First-principles data

DFT-r2SCAN gives Zr₂Ru₅SnSi₂ (space group P4/mbm, #127) an unscreened Drude plasma energy of 1.56 eV, a lowest unscreened intraband plasma energy over electric-field directions of 0.74 eV, an energy of the lowest-lying plasmon of 20.42 eV, a percentage of solar radiation absorbed by an opaque slab of 50 %, a fraction of daylight transmitted by a 10-nm-thick film of 19 % and a spectral width of the hyperbolic regime of 0.14 eV.
r2SCAN+rVV10 gives RbYTe2 (space group P63/mmc) an E_form of -1.66 eV per atom.
DFT-r2SCAN gives ZrPtGe (space group Pnma, #62) a V_zz(Zr) of -3.86 ×10²¹ V/m², a Zr-site field-gradient asymmetry parameter of 0.08, a Zr NQCC (absolute value) of 16.4 MHz, a highest NQR transition frequency for Zr of 4.92 MHz, a V_zz(Ge) of 5.33 ×10²¹ V/m² and a Ge-site field-gradient asymmetry parameter of 0.01.
DFT-r2SCAN gives Sc₂Rh₃Al (space group Cmmm, #65) a volume-normalized absorption cross section of a small nanosphere in water (400–700 nm) of 19 μm²/μm³ and a volume-normalized absorption cross section of a small nanosphere in water (700–1350 nm) of 5.5 μm²/μm³.
r2SCAN shifted to the HSE06 gap predicts that Li₃Tb₂TmSe₆ (space group C2/m, #12) has a refractive index at 589 nm normal to the ab plane of 2.54, a refractive index at 589 nm for light polarized along a of 2.69 and an index of refraction for b-polarized light (589 nm) of 2.69.
DFT-PBEsol gives Ti₂VPd₃Ge₃ (space group Amm2, #38) (remark: not the ground state; doubtful) a lowest Γ-point phonon frequency excluding acoustic modes (imaginary reported as negative) of 95.71 cm⁻¹, a λ_e-ph of 0.299 and an electron mean free path at room temperature of 2.406 nm.
HSE06 with spin–orbit coupling gives electrons in K2Se2O7 (space group C2/c) a Seebeck coefficient α for a doping density of 1e+18/cm³ at 900 K of -593 uV/K, a Seebeck coefficient α for a doping density of 1e+19/cm³ at 900 K of -396 uV/K, a Seebeck coefficient α for a doping density of 1e+20/cm³ at 900 K of -206 uV/K and a Seebeck coefficient α for a doping density of 1e+21/cm³ at 900 K of -55 uV/K.
r2SCAN with spin–orbit coupling gives wurtzite lithium chloride a SOC-corrected r2SCAN band gap of 6.66 eV. As measured, LiCl (Fm-3m) has a band gap of 9.5 eV (approximate, exciton absorption not clearly separated, optical absorption).
DFT-r2SCAN gives alpha-dineodymium trisulfide a modulus of rigidity of 38.8 GPa, an E-modulus of 100 GPa, a Poisson's ratio σ of 0.29, a density ρ of 5.35 g/cm3, a bulk modulus −V(∂P/∂V) of 79.6 GPa and an elastic anisotropy (universal index) of 0.16. When it is measured, the density is 5.5 g/cm³ (orthorhombic).
DFT-PBEsol gives InAl₂GaP₂Sb₂ (space group Pm, #6) a lowest Γ-point phonon frequency excluding acoustic modes (imaginary reported as negative) of 45.65 cm⁻¹.
r2SCAN and r2SCAN+rVV10 predicts that tellurium(IV) fluoride (space group P2₁2₁2₁, #19) (remark: signs depend on the cell's orientation) has a r63^el of 0.39 pm/V, a r52^el of 0.42 pm/V and a r41^el of 0.36 pm/V.
DFT-r2SCAN gives AgAlCr4Se8 (space group F-43m) a magnetic moment of 0.86 μB/atom.
DFT-r2SCAN predicts that ordered Ag₂In₀.₅Ga₀.₅ (space group C2/m, #12) (remark: elastically unstable) has a C11 of 127 GPa, a C12 of 64.9 GPa, a C13 of 75.5 GPa, a C22 of 138 GPa, a C23 of 63.3 GPa and a C33 of 88.7 GPa.
DFT-r2SCAN gives ThHfCo₂H₆ (space group R-3m, #166) an unscreened Drude plasma energy of 2.34 eV, a lowest unscreened intraband plasma energy over electric-field directions of 2.15 eV, an energy of the lowest-lying plasmon of 15.46 eV, a percentage of solar radiation absorbed by an opaque slab of 63 %, a fraction of daylight transmitted by a 10-nm-thick film of 38 % and a spectral width of the hyperbolic regime of 0.00 eV.
DFT-HSE06 gives tetragonal lanthanum orthovanadate (space group I4₁/amd, #141) a bulk modulus of 113 GPa. Experimentally, LaVO4 (I41/amd) has a bulk modulus of 93 GPa (nanostructure, high-pressure XRD).
HSEsol+SOC predicts that Ti3MoC2As2 (space group P3m1) has a calculated band gap E_g of 0.00 eV.